Calculated properties

formula	space group	system	theory	remark	result	experiment
W₂CoNi₆	C2/m, #12	-	r2SCAN	-	net magnetization 0.0 μB/atom	-
CoPt₂Pd₂	I4mm, #107	-	HSE06	-	calculated bandgap 0.0 eV	-
SrMgZn2F8	Cmmm	-	r2SCAN shifted to the HSE06 gap	-	direct absorption onset at α = 1 μm⁻¹ 7.85 eV; calculated absorption onset relative to the band gap 0.57 eV; direct absorption onset at α = 10 μm⁻¹ 8.55 eV; coefficient of direct absorption for 589 nm light 0.00 per μm; theoretical maximum power conversion efficiency of a 0.5 μm thick solar cell from direct absorption 0.0 %	-
Ti₂Co₃In	P4/mmm, #123	-	r2SCAN	-	minimum Ti–Co interatomic distance 2.51 Å; minimum Co–In interatomic distance 2.78 Å	-
Ba₈Rh₂O	C2/m, #12	-	r2SCAN+rVV10	-	rhodium electric field gradient (Vzz) 3.18 ×10²¹ V/m²; ηQ(Rh) 0.82; oxygen electric field gradient (Vzz) 0.85 ×10²¹ V/m²; ηQ(O) 0.13; unsigned quadrupole coupling constant (QCC) of O 0.528 MHz; frequency of the uppermost O NQR line 0.158 MHz	-
ordered Cs₁.₅Rb₀.₅AuAs	Pm, #6	on the lattice of Cs3RbAu2Sb2	r2SCAN	without LO-TO splitting	highest phonon wavenumber at q = 0 (without LO–TO splitting) 189 1/cm	-
CuV₅O₁₂	C2, #5	-	r2SCAN+U	-	K0 72 GPa	-
Ba₂Ga₅Sn₃	C2/c, #15	-	r2SCAN	-	K0 48 GPa	-
ThCoSb	F-43m, #216	-	r2SCAN	-	G-modulus 51.2 GPa; E-modulus 134 GPa; Poisson's ratio (μ) 0.31; density 9.98 g cm⁻³; bulk modulus B 117 GPa; Ranganathan–Ostoja-Starzewski anisotropy index 2.1	-
LaRh2In5	Immm	-	r2SCAN	-	average partial charge on lanthanum by Bader partitioning 1.57 e; average partial charge on rhodium by Bader partitioning -1.13 e; average partial charge on indium by Bader partitioning 0.14 e	-
Cu3GaTe4	R3m	-	r2SCAN+rVV10	-	plasma frequency ωp 3.46 eV; rms band velocity at the Fermi level 4.68 ×10⁵ m/s; ρλ 20.0 ×10⁻¹⁶ Ω m²; minimum unscreened plasma frequency 2.73 eV; ωp,max 3.78 eV; resistivity × MFP along the best axis 16.9 ×10⁻¹⁶ Ω m²	-
amorphous SbTe (atomic ratio Sb:Te = 45:55)	-	-	r2SCAN+rVV10	a learned potential made the glass; this method failed its lab check; its conductivities tend to be low	κAF(300 K) 0.162 W m-1 K-1; thermal diffusivity a (T = 300 K) 0.141 mm²/s	-
L21 Ni₂TiSn	-	-	PBEsol	-	ΔEf -0.5 eV atom⁻¹	formation enthalpy = -187 kJ/mol (298 K, direct reaction calorimetry)
Mg₆Ir₂Rh	P-3m1, #164	-	HSEsol	-	DOS within ~0.2 eV of EF 0.274 states/eV per atom	-
CsKMgSnS4	I222	-	MACE-MPA-0 (machine-learned potential)	-	frequency of the highest optical mode at Γ in the computed cell 330.6 1/cm; energy of mixing ΔE_mix (reference states: Cs₂MgSnS₄ and K₂MgSnS₄, both in space group I-42m) 16.27 meV/atom	-
Ca₇CoN₆	Pbcn, #60	-	r2SCAN	-	E above hull 74 meV/atom; atomization energy per atom 4.26 eV atom⁻¹; density 3.26 g cm⁻³	-